antifluorite Na2O, P = 5 GPa by PBEsol -> minimum optical phonon frequency ω_min at the Γ point (imaginary modes negative) 267.2 1/cm, coefficient of linear expansion at room temperature averaged over the three principal axes 17.78 ppm/°C, Grüneisen parameter at room temperature 1.343, heat capacity C_p at room temperature 66.27 J/(mol K), entropy at 298.15 K 67.32 J/(mol K); vs lab value: Na2O (Fm-3m) at ambient pressure: heat capacity = 69.12 J/(mol K) (298 K), standard entropy = 72.8 J/(mol K) (298 K)
hexagonal Li3P by PBEsol -> minimum optical phonon frequency ω_min at the Γ point (imaginary modes negative) 132.0 1/cm, coefficient of linear expansion at room temperature averaged over the three principal axes 21.16 ppm/°C, α_⊥c(300 K) 23.56 ppm/°C, CTE ∥ c at room temperature 16.37 ppm/°C, Grüneisen parameter at room temperature 1.100, heat capacity C_p at room temperature 84.08 J/(mol K)
pyrite-type AuSb2, P = 2 GPa by PBEsol -> minimum optical phonon frequency ω_min at the Γ point (imaginary modes negative) 38.60 1/cm, coefficient of linear expansion at room temperature averaged over the three principal axes 8.145 ppm/°C, Grüneisen parameter at room temperature 1.417, heat capacity C_p at room temperature 74.34 J/(mol K), entropy at 298.15 K 131.88 J/(mol K); vs lab value: AuSb2 (Pa-3) at ambient pressure: heat capacity = 76.02 J/(mol K) (298.15 K, adiabatic calorimetry), standard entropy = 119.2 J/(mol K) (298 K)
tetragonal SrMoO4 by PBEsol -> minimum optical phonon frequency ω_min at the Γ point (imaginary modes negative) 90.33 1/cm, coefficient of linear expansion at room temperature averaged over the three principal axes 12.54 ppm/°C, Grüneisen parameter at room temperature 1.217, heat capacity C_p at room temperature 116.70 J/(mol K), entropy at 298.15 K 135.96 J/(mol K); vs lab value: linear thermal expansion coefficient = 11.5 10⁻⁶/K (powder, 298 to 1273 K, high-temperature X-ray diffraction), Grüneisen parameter = 1.034 (Hill average from single-crystal elastic constants, ultrasonic pulse), heat capacity = 117.1 J/(mol K) (298 K), standard entropy = 128.9 J/(mol K) (tetragonal, 298 K)
dolomite CaMgC2O6 (R-3) by PBEsol -> minimum optical phonon frequency ω_min at the Γ point (imaginary modes negative) 150.8 1/cm, coefficient of linear expansion at room temperature averaged over the three principal axes 8.977 ppm/°C, Grüneisen parameter at room temperature 1.011, heat capacity C_p at room temperature 157.5 J/(mol K), entropy at 298.15 K 157.3 J/(mol K); vs lab value: linear thermal expansion coefficient = 10.3 10⁻⁶/K (dolomite, 293 to 473 K), Grüneisen parameter = 1.087 (single crystal, 298 K, thermodynamic, with Hill average bulk modulus), heat capacity = 157.5 J/(mol K) (298.15 K, evaluated compilation), standard entropy = 155.2 J/(mol K) (298.15 K, evaluated compilation)
D022 TaAl3 by PET-OMAD-S (machine-learned potential) -> minimum optical phonon frequency ω_min at the Γ point (imaginary modes negative) 168.0 1/cm, coefficient of linear expansion at room temperature averaged over the three principal axes 14.98 ppm/°C, α_⊥c(300 K) 14.54 ppm/°C, CTE ∥ c at room temperature 15.86 ppm/°C, Grüneisen parameter at room temperature 2.330, heat capacity C_p at room temperature 91.44 J/(mol K); vs lab value: linear thermal expansion coefficient = 11.7 10⁻⁶/K
hexagonal TiB2 by PET-OMAD-S (machine-learned potential) -> minimum optical phonon frequency ω_min at the Γ point (imaginary modes negative) 503.5 1/cm, coefficient of linear expansion at room temperature averaged over the three principal axes 5.693 ppm/°C, α_⊥c(300 K) 2.238 ppm/°C, CTE ∥ c at room temperature 12.60 ppm/°C, Grüneisen parameter at room temperature 1.403, heat capacity C_p at room temperature 44.43 J/(mol K); vs lab value: linear thermal expansion coefficient = 8.28 10⁻⁶/K, linear thermal expansion coefficient = 6.6 10⁻⁶/K (hexagonal, in the basal plane, 298 to 1273 K), linear thermal expansion coefficient = 8.6 10⁻⁶/K (hexagonal, along c, 298 to 1273 K), heat capacity = 43.8 J/(mol K) (hexagonal, ceramic, 300 K)
B20 PtAl (P213) by PBEsol -> minimum optical phonon frequency ω_min at the Γ point (imaginary modes negative) 98.95 1/cm, coefficient of linear expansion at room temperature averaged over the three principal axes 9.242 ppm/°C, Grüneisen parameter at room temperature 2.153, heat capacity C_p at room temperature 46.42 J/(mol K), entropy at 298.15 K 61.90 J/(mol K)
HfTi2C3 (I4/mmm) by PET-OMAD-S (machine-learned potential) -> minimum optical phonon frequency ω_min at the Γ point (imaginary modes negative) 166.1 1/cm, coefficient of linear expansion at room temperature averaged over the three principal axes 5.595 ppm/°C, Grüneisen parameter at room temperature 1.453, heat capacity C_p at room temperature 109.98 J/(mol K), entropy at 298.15 K 97.50 J/(mol K)
Li2O (Fm-3m) by PBE -> minimum optical phonon frequency ω_min at the Γ point (imaginary modes negative) 423.9 1/cm, coefficient of linear expansion at room temperature averaged over the three principal axes 21.62 ppm/°C, Grüneisen parameter at room temperature 1.440, heat capacity C_p at room temperature 54.93 J/(mol K), entropy at 298.15 K 38.58 J/(mol K); vs lab value: linear thermal expansion coefficient = 33.6 10⁻⁶/K (300 to 1280 K, mean linear coefficient), heat capacity = 54.1 J/(mol K) (298 K), standard entropy = 37.6 J/(mol K) (cubic, 298.15 K)
wurtzite ZnO (P6_3mc, No. 186), P = 12 GPa by PET-OMAD-S (machine-learned potential) -> minimum optical phonon frequency ω_min at the Γ point (imaginary modes negative) 67.78 1/cm, coefficient of linear expansion at room temperature averaged over the three principal axes -1.564 ppm/°C, Grüneisen parameter at room temperature -0.314, heat capacity C_p at room temperature 38.76 J/(mol K), entropy at 298.15 K 45.26 J/(mol K); vs lab value: ZnO (P63mc) at ambient pressure: linear thermal expansion coefficient = 3 10⁻⁶/K (ceramic, 298 K, 0.5% porosity), Grüneisen parameter = 0.81; ZnO (zincite, P63mc) at ambient pressure: heat capacity = 40.25 J/(mol K) (298 K), standard entropy = 43.64 J/(mol K) (298 K)
Al2BP3 (P3m1, No. 156) by PBEsol -> minimum optical phonon frequency ω_min at the Γ point (imaginary modes negative) 88.17 1/cm, coefficient of linear expansion at room temperature averaged over the three principal axes 3.481 ppm/°C, α_⊥c(300 K) 5.001 ppm/°C, CTE ∥ c at room temperature 0.440 ppm/°C, Grüneisen parameter at room temperature 0.545, heat capacity C_p at room temperature 117.18 J/(mol K)